N-type carriers in tetragonal Ca1 N1 P1 Sr2 (P4/mmm) was studied in r2SCAN with spin–orbit coupling (remark: The undoped crystal's own electrons and holes change the coefficient by 10 μV/K or more up to 10¹⁸ per cm³ at 900 K, and the second set's often at heavier doping and lower temperature too. Those values hang on the gap, and on giving electrons and holes the same relaxation time. r2SCAN usually makes a gap too narrow. HSE06 gives these bands a gap of 1.06 eV), where its Seebeck coefficient at 300 K (doping 1e+18 per cm³) equals -318 μV/K, its Seebeck coefficient at 300 K (doping 1e+19 per cm³) equals -143 μV/K and its Seebeck coefficient at 300 K (doping 1e+20 per cm³) equals -53 μV/K.
Within HSE06, monoclinic Cd1 Cl8 Ga2 (C2/m) is found to have a calculated least direct gap of 5.18 eV and a calculated band gap with spin-orbit coupling of 5.17 eV.
tetragonal Ba1 Ge3 Pd1 (I4mm) was studied in r²SCAN, where its electrons per atom (filled shells, Ba 5p) equals 5.9, its band centre from the Fermi level (filled shells, Ba 5p) equals -13.46 eV, its electrons per atom (filled shells, Pd 4d) equals 9.3, its band centre from the Fermi level (filled shells, Pd 4d) equals -3.56 eV, its electrons per atom (filled shells, Ge 4s) equals 1.6 and its band centre from the Fermi level (filled shells, Ge 4s) equals -8.19 eV.
Within r²SCAN, monoclinic La1 Nb3 O9 (C2) (remark: signs depend on the cell's orientation) is found to have a Pockels coefficient (r52) of 1.70 pm/V and a Pockels coefficient (r41) of -1.35 pm/V.
Within r²SCAN, the (001) face of monoclinic Bi1 La1 O4 (C2/c) (10.3 Å film) is found to have a surface electron affinity of 4.8 eV.
Within r²SCAN, tetragonal La1 P1 Rh2 Sn1 (P4/nmm) (remark: metallic, and in good metals electrons carry most of the heat) is found to have a bulk over shear modulus of 2.34, a longitudinal sound speed of 4.89 km/s, a transverse sound speed of 2.55 km/s, a mean sound speed of 2.86 km/s, a Debye temperature of 315 K and a minimum lattice thermal conductivity of 0.76 W/(m K).
Within r2SCAN+rVV10, rhombohedral P1 Sc1 Se3 (R-3) is found to have a field gradient Vzz (Sc) of -0.21 ×10²¹ V/m², a field gradient's asymmetry (Sc) of 0.00, a quadrupole coupling size (Sc) of 1.14 MHz, a highest NQR line (Sc) of 0.245 MHz, a field gradient Vzz (P) of -3.41 ×10²¹ V/m² and a field gradient's asymmetry (P) of 0.00.
Within PET-OMat-S (machine-learned potential), Y4Ti4Pb3Ge (I4mm) is found to have a lowest optical phonon at the zone centre (negative if imaginary) of 59.91 cm⁻¹.
Within r²SCAN, monoclinic Mo1 O5 Zr1 (C2/c) is found to have an electron mass (at 4° from the normal to the bc plane) of 0.69 m_e, an electron mass (along b) of 1.7 m_e and an electron mass (at 4° from c) of 2.7 m_e.
orthorhombic In1 La1 S3 (Pnma) was studied in r2SCAN with HSE06 band edges, where its p type limit above valence band equals 0.29 eV and its n type limit below conduction band equals 0.08 eV.
monoclinic Au1 Ni3 Sb1 Sn2 (Cm) (+2% biaxial strain in the (001) plane) was studied in r²SCAN, where its longest distance from Au to its first shell of neighbours equals 2.844 Å and its strain normal to the (001) plane equals -1.745 %.
C11H16BrClNOPt (P-1) was studied in r2SCAN+rVV10, where its formation energy equals -0.2 eV per atom.
orthorhombic Cr3 Ge2 Mo3 (Pmm2) was studied in r²SCAN, where its mean Bader charge (Mo) equals 0.07 e, its mean Bader charge (Cr) equals 0.45 e and its mean Bader charge (Ge) equals -0.78 e.
monoclinic Cu3 O8 P2 (P21/c) was studied in HSE06, where its calculated least direct gap equals 3.72 eV.
dolomite-type BaB2SnO6 (-1.5% biaxial strain in the (0001) plane) was studied in r²SCAN (remark: without LO-TO splitting), where its highest zone-center phonon frequency equals 1256 cm⁻¹.
monoclinic Br1 Cd1 Cu2 I3 (Cm) was studied in r2SCAN+rVV10, where its energy above hull equals 57 meV/atom, its cohesive energy equals 2.64 eV/atom, its density equals 5.37 g/cm³ and its formation energy with spin-orbit coupling equals -0.418 eV/atom.
Within r2SCAN with spin–orbit coupling, orthorhombic Br1 I2 V1 (Amm2) is found to have a magnetic anisotropy constant of 0.71 MJ/m³ and a magnetic anisotropy energy of 0.60 meV per magnetic atom.
BaPtGa6 (P4/mmm) was studied in r²SCAN, where its elastic constant (C11) equals 131 GPa, its elastic constant (C12) equals 36.0 GPa, its elastic constant (C13) equals 52.0 GPa, its elastic constant (C33) equals 131 GPa, its elastic constant (C44) equals 34.7 GPa and its elastic constant (C66) equals 32.4 GPa.
Within HSE06, zinc-blende GaP (F-43m) (remark: doubtful: it includes the strain energy of another functional's geometry) is found to have a formation energy of -0.5 eV per atom. Measurements on it find a formation enthalpy of -24.4 kcal/mol (sphalerite, 298 K, dissociation pressure).
tetragonal La1 Nb1 O4 (I41/amd) was studied in HSE06, where its density equals 4.997 g/cm³, its mean distance to the nearest neighbour equals 1.939 Å, its lattice constant a equals 7.574 Å, its lattice constant c equals 6.856 Å and its mean distance from the Nb site to its 4 nearest neighbours equals 1.837 Å. In experiments on La1 Nb1 O4 (monoclinic, C2/c), the density is 5.906 g/cm³ (powder, X-ray density, XRD unit cell).
CmBrCl2 (Pm) was studied in r2SCAN+rVV10, where its energy above hull equals 7 meV/atom, its cohesive energy equals 4.49 eV/atom, its density equals 6.35 g/cm³, its net moment equals 0.00 μB per formula unit and its formation energy with spin-orbit coupling equals -2.406 eV/atom.
orthorhombic Fe4 Os1 (Fmmm) was studied in OFR2 (remark: the magnetic order is undecided), where its net magnetic moment equals 0.0 μB per atom.
The (01-1) surface of CaFe2(P2O7)2 (P-1) (ending in O over O and O, from the bulk band edges) was studied in r2SCAN+U, where its surface electron affinity equals 5.1 eV.
Within PBEsol, tetragonal Cu5 Pd1 Ti2 (I4/mmm) is found to have a volume of 13 Å³ per atom.
The (110) surface of Cu3AsSe4 (P-43m) was studied in the study of adsorption in BEEF-vdW (on RPBE's structures), where its spread of the adsorption energy of H over BEEF-vdW's ensemble equals 0.10 eV, its spread of the adsorption energy of CO over BEEF-vdW's ensemble equals 0.14 eV and its spread of the adsorption energy of H less that of CO over BEEF-vdW's ensemble equals 0.16 eV.
Ba2IrN2 (I4/mmm) was studied in r²SCAN, where its field gradient Vzz (Ba) equals 7.94 ×10²¹ V/m², its field gradient's asymmetry (Ba) equals 0.00, its quadrupole coupling size (Ba) equals 45.3 MHz, its highest NQR line (Ba) equals 22.6 MHz, its field gradient Vzz (N) equals -6.62 ×10²¹ V/m² and its field gradient's asymmetry (N) equals 0.00.
Within r²SCAN, tetragonal Au5 Cu1 Si1 (P4/mmm) is found to have a plasma frequency of 7.11 eV, a rms Fermi velocity of 10.5 ×10⁵ m/s, a resistivity times mean free path of 10.9 ×10⁻¹⁶ Ω m², a lowest plasma frequency of 7.08 eV, a highest plasma frequency of 7.18 eV and a resistivity times mean free path along best axis of 10.8 ×10⁻¹⁶ Ω m².
Within r²SCAN, tetragonal Cu3 La4 O4 Se4 (I-42m) is found to have an electrons per atom (filled shells, O 2p) of 4.7, a band centre from the Fermi level (filled shells, O 2p) of -3.17 eV, an electrons per atom (filled shells, Se 4p) of 4.8 and a band centre from the Fermi level (filled shells, Se 4p) of -2.80 eV.
Within PBEsol, B1 BaO is found to have a static dielectric constant of 108. Experimentally, it has a static permittivity of 34 (dielectric measurement up to radio frequencies).
trigonal Cd2 Cs3 F9 Hg1 (P-3m1) was studied in r²SCAN, where its electron density of states mass equals 0.46 m_e, its effective density of conduction states at 300 K equals 7.9e+18 per cm³, its distance to the next conduction band equals 2.81 eV, its hole mass equals 1.1 m_e, its hole density of states mass equals 7.0 m_e and its effective density of valence states at 300 K equals 4.7e+20 per cm³.
Within r²SCAN, rhombohedral Ni1 O3 Pt1 (R-3) is found to have a largest atomic moment of 1.59 μB, a magnetisation of 0.00 T and a lead of parallel spins over the best other order of -6 meV per magnetic atom.
Within r²SCAN, SrCa2Mg (P4mm) is found to have a permittivity at 633 nm (ε1) of -7.0 and a permittivity at 633 nm (ε2) of 4.6.